Computed values

Compound; Space group; Method; Result; lab value
monoclinic FeGe; -; r²SCAN; magnetic moment 1.14 μB per atom; FeGe (cubic B20, P213): saturation moment per atom 0.5 μB
SrC2-II; C2/c; r²SCAN; "rms displacement at 298 K (Sr, a) 0.109 Å; rms displacement at 298 K (Sr, b) 0.110 Å; rms displacement at 298 K (Sr, c) 0.116 Å; rms displacement at 298 K (C, a) 0.146 Å; rms displacement at 298 K (C, b) 0.129 Å; rms displacement at 298 K (C, c) 0.133 Å"; -
TaVCo2Ge2; Pm; r2SCAN shifted to the HSE06 gap; "refractive index at long wavelengths 4.34; electronic permittivity 18.9; refractive index at 589 nm 5.88; birefringence at long wavelengths 0.023; birefringence at 589 nm 0.216; onset of direct absorption at 1 per μm 2.04 eV"; -
orthorhombic Cs2BeBr4; Pnma; r2SCAN+rVV10 shifted to the HSE06 gap; "refractive index at 589 nm (along a) 1.76; refractive index at 589 nm (along b) 1.76; refractive index at 589 nm (along c) 1.75"; -